Computed values

Compound	Space group	Case	experiment	Theory	Remark	Result
tetragonal tantalum(IV) oxide	I41/amd	-	TaO2 (P42/mnm): band gap 0.3 eV (film, spectroscopic ellipsometry)	r2SCAN meta-GGA	-	computed Eg 0.0 eV
tetragonal Pd2Mg2Ca	I4/mmm	-	-	r2SCAN meta-GGA	-	ε1 at 633 nm -13; Im(ε) at 633 nm 10
rhombohedral NaF3	R-3m	(01-12) surface plane	-	r2SCAN meta-GGA	-	E_surf 0.2 J/m2
rhombohedral Cu3Au2	R-3m	-	-	optB88-vdW	-	near-Fermi-level density of states (DOS, window half-width ≈ 0.2 eV) 0.296 states/eV per atom
rhombohedral hexaboron monoxide	R-3m	T = 600 K	-	r2SCAN meta-GGA	-	a-axis κph within one 100 nm crystallite 38 W/mK; κL along b in a single 100 nm grain 38 W/mK; lattice contribution to the thermal conductivity along c within one grain of size 100 nm 29 W/mK
hexagonal InNi2Sb	P-6m2	-	-	WC	-	computed Eg 0.0 eV
LiZn(SO4)F	Pnma	-	-	r2SCAN shifted to the HSE06 gap	-	RI (long-wavelength limit) 1.60; high-frequency dielectric constant 2.57; index of refraction at 589 nm 1.61; zero-frequency electronic birefringence Δn(0) 0.015; double refraction for 589 nm light 0.016; Abbe number 83
chalcopyrite CdSiAs2	I-42d	-	-	TASK	-	computed energy difference ΔEg between the smallest direct and fundamental band gaps in TASK 0.00 eV
tetragonal CdCuAgSiS4	I-4	(112) surface plane, S termination above AgCuCdSi, from the bulk band edges	-	HSE06 hybrid DFT	-	surface ionisation energy 7.2 eV
Sr2CoMoO6	C2/m	-	-	r2SCAN+U	-	electron effective mass 2.50 m₀
tetragonal AuAgY2	P4/mmm	-	-	r2SCAN meta-GGA	-	reflectance trough wavelength 440 nm; R at the reflectance dip 25 %
triclinic Ti3MgLa4O12	P-1	-	-	r2SCAN+U	-	O 2p orbital occupancy per atom 4.9; occupied O 2p band center relative to the valence band maximum -4.88 eV
Ti3PdPt2ZnIn2	Amm2	-	-	r2SCAN meta-GGA	-	principal EFG component Vzz at the Pd site -1.45 ×10²¹ V/m²; magnitude of CQ(Pd) 23.2 MHz; highest-frequency Pd NQR line 6.60 MHz; principal EFG component Vzz at the Zn site 3.66 ×10²¹ V/m²; Zn quadrupolar asymmetry parameter ηQ 0.57
hexagonal SnGa5SrBa4	P-6m2	-	-	r2SCAN meta-GGA	metallic, and in good metals electrons carry most of the heat	bulk-to-shear modulus ratio 1.39; longitudinal speed of sound 3.49 km s⁻¹; transverse speed of sound 2.11 km s⁻¹; average sound velocity 2.34 km s⁻¹; characteristic Debye temperature Θ 223 K; lower limit of lattice thermal conductivity 0.44 W/mK
trigonal BiPbAu	P3m1	(0001)-plane biaxial strain: +2%	-	WC	-	near-Fermi-level density of states (DOS, window half-width ≈ 0.2 eV) 0.400 states/eV per atom; Fermi velocity averaged over the Fermi surface 7.780 10⁵ m/s
trigonal Sc4CBi2N	P-3m1	-	-	r2SCAN meta-GGA	-	bulk elastic modulus 101 GPa
rhombohedral RbTbSe2(0001) on hexagonal BN(0001)	-	-	-	r2SCAN+rVV10	-	W_sep 0.18 J/m2; minimum interfacial distance 3.34 Å; interface dipole (ID) -0.03 eV
tetragonal AlPd12Fe3	P4/mmm	-	-	r2SCAN+SOC	-	spin magnetization 0.68 T
Nb3AuC2	P63/mmc	-	-	r2SCAN meta-GGA	-	average Bader volume per Nb atom 12.3 Å³; average Bader volume per Au atom 23.2 Å³; average Bader volume per C atom 11.6 Å³
orthorhombic ordered In0.5Ga0.25Al0.25N	Amm2	[100] axis strained by +1%, remaining dimensions unchanged	-	B3PW91	-	computed direct gap Eg,dir 2.126 eV; median photon energy hν for optical transitions 8.011 eV
monoclinic AmBrCl2	Pm	-	-	r2SCAN+rVV10	-	shortest Am–Cl bond length 2.84 Å; shortest Am–Br bond length 2.99 Å
monoclinic gallium sesquioxide	-	(O_i–In_Ga) defect complex	-	HSE06 hybrid DFT	-	net magnetic moment of the defect with charge +1 1 Bohr magnetons; net magnetic moment of the defect with charge 0 0 Bohr magnetons; net magnetic moment of the defect with charge -2 0 Bohr magnetons
VW3(PO4)6	P1	-	-	r2SCAN+U	-	O 2p orbital occupancy per atom 5.0; occupied O 2p band center relative to the valence band maximum -5.00 eV
tetragonal Fe2BaSe4	I4/m	-	-	r2SCAN+SOC	-	magnetic anisotropy constant K -0.38 MJ/m³; magnetic anisotropy energy (MAE) -0.22 meV per magnetic atom